Within r2SCAN, Ba2H3Br in P-3m1 is found to have a high-frequency relative permittivity of 3.93, a vibrational part of the static dielectric constant of 6.64, an index of refraction (n) of 1.98, a refractive index anisotropy (Δn) of 0.094, a sub-bandgap reflectance of 0.109 and an electronic polarizability αe of 15.5 Å³ per formula unit.
Within r²SCAN and r²SCAN+rVV10, K2CaZr(C2O4)4·8H2O in I-4 is found to have a high-frequency relative permittivity of 2.40, a vibrational part of the static dielectric constant of 2.74, an index of refraction (n) of 1.55, a refractive index anisotropy (Δn) of 0.001, a sub-bandgap reflectance of 0.047 and an electronic polarizability αe of 42.0 Å³ per formula unit.
Within HSE06, CsTmZnTe3 in Cmcm is found to have a high-frequency relative permittivity of 5.90, an index of refraction (n) of 2.43, a refractive index anisotropy (Δn) of 0.384, a sub-bandgap reflectance of 0.174 and an electronic polarizability αe of 31.0 Å³ per formula unit.
Within r2SCAN, danburite (CaSi2B2O8) (geometry optimized at the r²SCAN+rVV10 level) is found to have a high-frequency relative permittivity of 2.71.
Within HSE06, MnPd3O6 in Cmmm is found to have a high-frequency relative permittivity of 10.4, an index of refraction (n) of 3.23, a refractive index anisotropy (Δn) of 0.144, a sub-bandgap reflectance of 0.278 and an electronic polarizability αe of 20.2 Å³ per formula unit.
BiMg2VO6 in Pnma was studied in HSE06+D3, where its high-frequency relative permittivity equals 3.64.
TiNb3O6 in R-3 was studied in r²SCAN+U, where its high-frequency relative permittivity equals 8.95, its vibrational part of the static dielectric constant equals 12.0, its index of refraction (n) equals 2.99, its refractive index anisotropy (Δn) equals 0.152, its sub-bandgap reflectance equals 0.249 and its electronic polarizability αe equals 22.7 Å³ per formula unit.
Within r²SCAN+U+rVV10 and HSE06, V(BF4)2 in C2/m is found to have a high-frequency relative permittivity of 1.92, a vibrational part of the static dielectric constant of 1.46, an index of refraction (n) of 1.39, a refractive index anisotropy (Δn) of 0.058, a sub-bandgap reflectance of 0.026 and an electronic polarizability αe of 7.08 Å³ per formula unit.
Within r2SCAN, potassium metaborate in R-3c is found to have a high-frequency relative permittivity of 2.32, a vibrational part of the static dielectric constant of 3.09, an index of refraction (n) of 1.52, a refractive index anisotropy (Δn) of 0.102, a sub-bandgap reflectance of 0.043 and an electronic polarizability αe of 4.14 Å³ per formula unit. When it is measured, the refractive index is 1.526 (hexagonal, at 589 nm, in the basal plane).
Within revPBE+D3, BeAl2O4 in Pnma is found to have a high-frequency relative permittivity of 3.15.
Within HSE06, MgZnTe2 in Pmn21 is found to have a high-frequency relative permittivity of 6.06, an index of refraction (n) of 2.46, a refractive index anisotropy (Δn) of 0.025, a sub-bandgap reflectance of 0.178 and an electronic polarizability αe of 18.4 Å³ per formula unit.
LiBiPd2O4 in P4/nmm was studied in HSE06, where its high-frequency relative permittivity equals 6.67, its index of refraction (n) equals 2.58, its refractive index anisotropy (Δn) equals 0.125, its sub-bandgap reflectance equals 0.195 and its electronic polarizability αe equals 16.2 Å³ per formula unit.
Bi(CO3)F in P-62m was studied in HSE06, where its high-frequency relative permittivity equals 3.97, its index of refraction (n) equals 1.99, its refractive index anisotropy (Δn) equals 0.215, its sub-bandgap reflectance equals 0.110 and its electronic polarizability αe equals 8.39 Å³ per formula unit.
Within HSE06, calcium hafnium oxide in Imma is found to have a high-frequency relative permittivity of 3.84, an index of refraction (n) of 1.96, a refractive index anisotropy (Δn) of 0.011, a sub-bandgap reflectance of 0.105 and an electronic polarizability αe of 7.47 Å³ per formula unit.
In3Ta3O6(BO3)2 in P-62m was studied in HSE06, where its high-frequency relative permittivity equals 4.99, its index of refraction (n) equals 2.23, its refractive index anisotropy (Δn) equals 0.047, its sub-bandgap reflectance equals 0.146 and its electronic polarizability αe equals 36.4 Å³ per formula unit.
BiNb3(PO4)6 in R3 was studied in HSE06, where its high-frequency relative permittivity equals 3.20, its index of refraction (n) equals 1.79, its refractive index anisotropy (Δn) equals 0.032, its sub-bandgap reflectance equals 0.080 and its electronic polarizability αe equals 50.2 Å³ per formula unit.
Ca3Gd4O9 in R3 was studied in r²SCAN and HSE06, where its high-frequency relative permittivity equals 3.57, its vibrational part of the static dielectric constant equals 21.2, its index of refraction (n) equals 1.89, its refractive index anisotropy (Δn) equals 0.005, its sub-bandgap reflectance equals 0.095 and its electronic polarizability αe equals 27.6 Å³ per formula unit.
W3MoSe2S6 in P-6m2 was studied in r²SCAN and r²SCAN+rVV10, where its high-frequency relative permittivity equals 11.3, its vibrational part of the static dielectric constant equals 0.07, its index of refraction (n) equals 3.36, its refractive index anisotropy (Δn) equals 1.346, its sub-bandgap reflectance equals 0.293 and its electronic polarizability αe equals 41.5 Å³ per formula unit.
MgNiF5 in C2/c was studied in HSE06, where its high-frequency relative permittivity equals 2.43, its index of refraction (n) equals 1.56, its refractive index anisotropy (Δn) equals 0.076, its sub-bandgap reflectance equals 0.048 and its electronic polarizability αe equals 6.19 Å³ per formula unit.
Within r2SCAN, cubic lanthanum aluminium oxide is found to have a high-frequency relative permittivity of 4.45, a vibrational part of the static dielectric constant of 27.6, an index of refraction (n) of 2.11, a refractive index anisotropy (Δn) of 0.000, a sub-bandgap reflectance of 0.127 and an electronic polarizability αe of 6.93 Å³ per formula unit. Experiment gives LaAlO3 (R-3c) a refractive index of 2 (single crystal, at 611 nm). Experiment gives LaAlO3 (perovskite, R-3c) an electronic permittivity of 4.51 (single crystal, FTIR reflectivity with factorized TO-LO fit).
Ca2HfWO6 in P21/c was studied in r²SCAN+U and HSE06, where its high-frequency relative permittivity equals 4.74, its vibrational part of the static dielectric constant equals 16.3, its index of refraction (n) equals 2.18, its refractive index anisotropy (Δn) equals 0.051, its sub-bandgap reflectance equals 0.137 and its electronic polarizability αe equals 16.4 Å³ per formula unit.
caesium tetrafluoroaluminate in P-62m was studied in r2SCAN, where its high-frequency relative permittivity equals 2.08, its vibrational part of the static dielectric constant equals 4.01, its index of refraction (n) equals 1.44, its refractive index anisotropy (Δn) equals 0.023, its sub-bandgap reflectance equals 0.033 and its electronic polarizability αe equals 6.08 Å³ per formula unit.
Within r²SCAN and r²SCAN+rVV10, Sr4OBr6 in P63mc is found to have a high-frequency relative permittivity of 3.31, a vibrational part of the static dielectric constant of 4.78, an index of refraction (n) of 1.82, a refractive index anisotropy (Δn) of 0.008, a sub-bandgap reflectance of 0.085 and an electronic polarizability αe of 32.7 Å³ per formula unit.
Pb2ZrTiO6 in P4mm was studied in HSE06, where its high-frequency relative permittivity equals 5.50, its index of refraction (n) equals 2.35, its refractive index anisotropy (Δn) equals 0.046, its sub-bandgap reflectance equals 0.162 and its electronic polarizability αe equals 19.6 Å³ per formula unit. Experimentally, PbZr0.5Ti0.5O3 (alloy, P4mm) has a refractive index of 2.54 (film, ellipsometry at 633 nm). Experimentally, PbZr0.5Ti0.5O3 (perovskite, P4mm) has an electronic permittivity of 5.64 (film, spectroscopic ellipsometry).